As measured, GaSb (F-43m) at ambient pressure has a Grüneisen parameter of 0.75 (high-temperature value, thermal expansion), a heat capacity of 11.6 cal/(mol K) (298 K, calorimetry) and a standard entropy of 76.1 J/(mol K) (298 K). As measured, GaSb (zincblende, F-43m) at ambient pressure has a linear thermal expansion coefficient of 6.9 10⁻⁶/K (300 K). Calculations on zinc-blende GaSb in F-43m (at 2 gigapascals) with PET-OMAD-S (machine-learned potential) yield a linear CTE α_avg (300 K) of 4.172 ×10⁻⁶ K⁻¹, a thermodynamic Grüneisen parameter γth at room temperature of 0.502, a CP(T = 300 K) of 47.54 J/(mol K) and a S(298.15 K) of 77.74 J/(mol K).
Calculations on InPt2Sb in P-6m2 with r2SCAN, harmonic yield a r2SCAN ratio of the top to the bottom of the first phonon gap (1 if gapless) of 1, a r2SCAN zero-point vibrational energy of 21.2 meV per atom and a vibrational entropy S_vib at 298 K (r2SCAN) of 168.8 J/(mol K).
Measurements on ZnTe (F-43m) find a linear thermal expansion coefficient of 8.3 10⁻⁶/K, a Grüneisen parameter of 0.07 (zincblende, low-temperature limit, from thermal expansion), a heat capacity of 11.876 cal/(mol K) (298 K) and a standard entropy of 82.12 J/(mol K) (298 K, from fit to measured heat capacities, calorimetry). With GGA-PBE, we obtain for ZnTe in F-43m a linear CTE α_avg (300 K) of 10.04 ×10⁻⁶ K⁻¹, a thermodynamic Grüneisen parameter γth at room temperature of 0.966, a CP(T = 300 K) of 48.70 J/(mol K) and a S(298.15 K) of 84.06 J/(mol K).
Experimentally, LiBr (Fm-3m) at ambient pressure has a linear thermal expansion coefficient of 49.8 10⁻⁶/K (300 K) and a standard entropy of 74.3 J/(mol K) (298 K). Experimentally, LiBr (NaCl structure, Fm-3m) at ambient pressure has a Grüneisen parameter of 1.94 (from thermal data). Experimentally, LiBr (fcc, Fm-3m) at ambient pressure has a heat capacity of 48.1 J/(mol K) (298 K). Calculations on NaCl-type LiBr (at 15 gigapascals) with PET-OMAD-S (machine-learned potential) yield a linear CTE α_avg (300 K) of 21.49 ×10⁻⁶ K⁻¹, a thermodynamic Grüneisen parameter γth at room temperature of 2.028, a CP(T = 300 K) of 45.36 J/(mol K) and a S(298.15 K) of 55.34 J/(mol K).
With PBEsol, quasi-harmonic to first order, at constant pressure, we obtain for BiNd2N in P4/nmm a heat capacity at constant pressure at 300 K by PBEsol of 93.2 J/(mol K).
Experimentally, Na (Im-3m) at ambient pressure has a heat capacity of 28.2 J/(mol K) (298.15 K, evaluated compilation) and a standard entropy of 51.21 J/(mol K) (298 K). With GGA-PBEsol, we obtain for Na in Im-3m (at 6 gigapascals) a CP(T = 300 K) of 24.59 J/(mol K) and a S(298.15 K) of 39.71 J/(mol K).
Measurements on AlP (F-43m) find a linear thermal expansion coefficient of 4.5 10⁻⁶/K (300 K) and a heat capacity of 10 cal/(mol K) (298 K). Measurements on AlP (zinc blende, F-43m) find a linear thermal expansion coefficient of 4.5 10⁻⁶/K. Calculations on wurtzite AlP in P63mc with PET-OMAD-S (machine-learned potential) yield a lowest ω_opt(Γ) (< 0 if imaginary) of 91.82 1/cm, a linear CTE α_avg (300 K) of 2.058 ×10⁻⁶ K⁻¹, an in-plane (⊥ c) coefficient of linear thermal expansion at room temperature of 3.681 ×10⁻⁶ K⁻¹, a linear expansion coefficient α∥c at room temperature of -1.188 ×10⁻⁶ K⁻¹, a thermodynamic Grüneisen parameter γth at room temperature of 0.302 and a CP(T = 300 K) of 41.54 J/(mol K).
As measured, BaF2 (Fm-3m) has a Grüneisen parameter of 1.8 (298 K), a heat capacity of 71.1 J/(mol K) (300.7 K) and a standard entropy of 92.6 J/(mol K) (fluorite, 298 K). With DFT-LDA, we obtain for cubic BaF2 in Fm-3m a lowest ω_opt(Γ) (< 0 if imaginary) of 201.8 1/cm, a linear CTE α_avg (300 K) of 15.05 ×10⁻⁶ K⁻¹, a thermodynamic Grüneisen parameter γth at room temperature of 1.578, a CP(T = 300 K) of 70.56 J/(mol K) and a S(298.15 K) of 91.23 J/(mol K).
As measured, Mg2Si (Fm-3m) has a linear thermal expansion coefficient of 14.8 10⁻⁶/K (CaF2 type), a Grüneisen parameter of 1.17 (polycrystal, 295 K, macroscopic value from thermal expansion and calorimetry), a heat capacity of 67.86 J/(mol K) (C1 type, 298 K) and a standard entropy of 82 J/(mol K) (cubic, 298 K). With PET-OMAD-S (machine-learned potential), we obtain for antifluorite Mg2Si a linear CTE α_avg (300 K) of 13.39 ×10⁻⁶ K⁻¹, a thermodynamic Grüneisen parameter γth at room temperature of 1.180, a CP(T = 300 K) of 68.55 J/(mol K) and a S(298.15 K) of 77.19 J/(mol K).
Calculations on thiospinel Hf2CuS4 with PBEsol, quasi-harmonic to first order, at constant pressure, with the electrons' part, if any yield a heat capacity at constant pressure at 300 K by PBEsol of 161.0 J/(mol K).
Calculations on CdZnS2 in P-4m2 with GGA-PBEsol yield a lowest ω_opt(Γ) (< 0 if imaginary) of 66.61 1/cm, a linear CTE α_avg (300 K) of 5.477 ×10⁻⁶ K⁻¹, a thermodynamic Grüneisen parameter γth at room temperature of 0.654, a CP(T = 300 K) of 91.72 J/(mol K) and a S(298.15 K) of 131.88 J/(mol K).
Calculations on rock-salt RbH in Fm-3m with PET-OMAD-S (machine-learned potential) (remark: doubtful) yield a linear CTE α_avg (300 K) of 31.74 ×10⁻⁶ K⁻¹, a thermodynamic Grüneisen parameter γth at room temperature of 1.067, a CP(T = 300 K) of 39.94 J/(mol K) and a S(298.15 K) of 64.96 J/(mol K).